compound  symmetry  measured  method  frequency-pressure slope of the highest phonon mode [cm-1/GPa]  mode gamma of the highest-energy phonon  lowest mode Grüneisen constant from 50 cm-1 upwards  bulk modulus B [GPa]
lautite (CuAsS)  Pnma  -  r2SCAN meta-GGA  5.7  1.17  -1.3  76
ordered GeSe0.5S0.5  R3m  -  r2SCAN+rVV10  -12.8  -0.51  -0.51  14
SrCl2·2H2O  C2/c  -  r2SCAN+rVV10  12.6  0.11  -1.16  32
europium copper germanide (EuCu2Ge2)  I4/mmm  -  r2SCAN meta-GGA  5.5  2.21  1.71  89
KAs4O6Cl  P6/mmm  -  r2SCAN+rVV10  9.2  0.41  -2.1  36
orthorhombic nickel monosilicide  Pnma  bulk modulus = 165 GPa (powder, 300 K, synchrotron X-ray diffraction in a diamond anvil cell)  r2SCAN meta-GGA  3.3  1.43  1.12  178
VMo3 intermetallic  Fm-3m  -  r2SCAN meta-GGA  1.8  1.60  1.6  255
Zn3(AsO4)2 (trizinc diarsenate)  P2_1/c  -  r2SCAN meta-GGA  6.0  0.44  -1.5  66